Computed values

Formula  Symmetry  Case  Theory  Result  expt.
ZrTaC2  R-3m  (10-14) surface  r2SCAN  surface energy 1.7 J/m2  -
ErHgPd  P-62m  -  r2SCAN  calculated density 12.62 g cm⁻³; decomposition energy (negative if stable) -15 meV/atom; total density of states (TDOS) at EF 0.66 per eV per atom  -
TiTaNbCo  F-43m  -  r2SCAN+rVV10  mean density of states in a window of roughly ±0.4 eV centred on EF 0.958 states/eV per atom  -
Al3GaN4  P-4m2  -  r2SCAN  cell volume per atom 11 Å3/atom  -
6H-SeZn  P63mc  -  r2SCAN  in-plane electron effective mass m*ab 0.14 m₀; effective mass of electrons along the crystallographic c axis 0.13 m₀  SeZn (F-43m): electron mass 0.13 m_e, electron mass 0.14 m_e (298 K)
CrLi2S4V  C2/m  -  r2SCAN  Weiss temperature -65 K  -
BAl2P3  Immm  -  r2SCAN  mean density of states in a window of roughly ±0.2 eV centred on EF 0.348 states/eV per atom  -
Cs3ErTe3  C2/m  -  Boltzmann equation in the hybrid HSE06  average phonon linewidth as a percentage of frequency at room temperature from a BTE calculation at the HSE06 level 8.60 %  -